Within HSE06, Pa2Br8Cl in C2/m, monoclinic is found to have a highest Pa on-site moment magnitude within atom-centered spheres of 0.49 Bohr magnetons.
Within HSE06, PdCoBr4 in C2/c, monoclinic is found to have a highest Co on-site moment magnitude within atom-centered spheres of 2.66 Bohr magnetons.
Within HSE06, MgCuAs2O7 in P21/c, monoclinic is found to have a highest Cu on-site moment magnitude within atom-centered spheres of 0.78 Bohr magnetons.
AlNiFrF6 in Imma, orthorhombic was studied in HSE06, where its highest Ni on-site moment magnitude within atom-centered spheres equals 1.76 Bohr magnetons.
Within HSE06, Sr2CoWO6 in P-1 is found to have a highest Co on-site moment magnitude within atom-centered spheres of 2.64 Bohr magnetons. In experiments on Sr2CoWO6 (P21/c), the ordered moment is 2.35 μB (powder, for Co, 4 K, neutron diffraction).
Within HSE06, Mn4Y3CaO12 in Pm, monoclinic is found to have a highest Mn on-site moment magnitude within atom-centered spheres of 3.35 Bohr magnetons.
Within HSE06, NiCu2Rb2F6 in C2/m, monoclinic is found to have a highest Ni on-site moment magnitude within atom-centered spheres of 1.75 Bohr magnetons.
Within HSE06, VMoO5 in P1 is found to have a highest V on-site moment magnitude within atom-centered spheres of 0.68 Bohr magnetons, a highest Mo on-site moment magnitude within atom-centered spheres of 0.35 Bohr magnetons and a highest O on-site moment magnitude within atom-centered spheres of 0.10 Bohr magnetons. In experiments on VMoO5 (P4/n), the ordered moment is 0.41 μB (for V, 2 K, neutron powder diffraction).
Within HSE06, AgRbCsF4 in Cmcm, orthorhombic is found to have a highest Ag on-site moment magnitude within atom-centered spheres of 0.62 Bohr magnetons and a highest F on-site moment magnitude within atom-centered spheres of 0.13 Bohr magnetons.
Ce2KTe4Se2 in C2/m, monoclinic was studied in HSE06, where its highest Ce on-site moment magnitude within atom-centered spheres equals 0.91 Bohr magnetons.
Within HSE06, IrRb2Cl4F2 in C2/m, monoclinic is found to have a highest Ir on-site moment magnitude within atom-centered spheres of 0.52 Bohr magnetons.
Within HSE06, Cs3RbO8 in I-42m, tetragonal is found to have a highest O on-site moment magnitude within atom-centered spheres of 0.32 Bohr magnetons.